Computed values

Q: What does DFT-PBEsol give for AlB2N2P [I-4m2]?
A: The volume per atom is 9 Å^3/atom.

Task: estimate the DFT (r2SCAN) result for L12 LaSn3.
Answer: volume per atom 28 Å^3/atom
In the lab, LaSn3 (Pm-3m) shows a volume of 27.17 Å³/atom (diffraction).

Task: estimate the PET-OMat-S (machine-learned potential) result for trigonal ordered Ga0.75Al0.25N [P3m1] (ε_biax = +1% in the (0001) plane).
Answer: volume per atom 12 Å^3/atom

Q: What does PET-OMAD-S+D3(BJ) (machine-learned potential) give for β-cristobalite SiO2 [I-42d] (-1% strain applied along the [001] axis)?
A: The volume per atom is 14 Å^3/atom.
Measurements on unstrained SiO2 (P3121) find a volume of 12.62 Å³/atom (diffraction).

Task: estimate the DFT-PBE result for Rb2CO3 [C2/c].
Answer: volume per atom 19 Å^3/atom
Experiment gives Rb2CO3 (P21/c) a volume of 17.98 Å³/atom (diffraction).

Task: estimate the DFT (r2SCAN) result for cubic Li3Bi.
Answer: volume per atom 19 Å^3/atom

Q: What does DFT-PBEsol give for hexagonal TiTaAg2 [P-6m2]?
A: The volume per atom is 17 Å^3/atom.

Task: estimate the DFT-PBE result for Sc3CdN [Pm-3m].
Answer: volume per atom 18 Å^3/atom